DFT results

According to an estimate of Ce³⁺'s light (PBEsol ΔSCF and a learned potential's force constants, scaled to measurement), gadolinium aluminate [P6₃/mmc] has an estimated Ce³⁺ 5d→4f emission energy of 2.92 eV. At the an estimate of Ce³⁺'s light (PBEsol ΔSCF and a learned potential's force constants, scaled to measurement) level, LaNaSiO₄ [Pnma] shows an estimated Ce³⁺ 5d→4f emission energy of 3.15 eV. According to an estimate of Ce³⁺'s light (r²SCAN+U ΔSCF and a learned potential's force constants, scaled to measurement), Nb₂Ba₄O₉ [P6₃/m] has an estimated Ce³⁺ 5d→4f emission energy of 2.60 eV.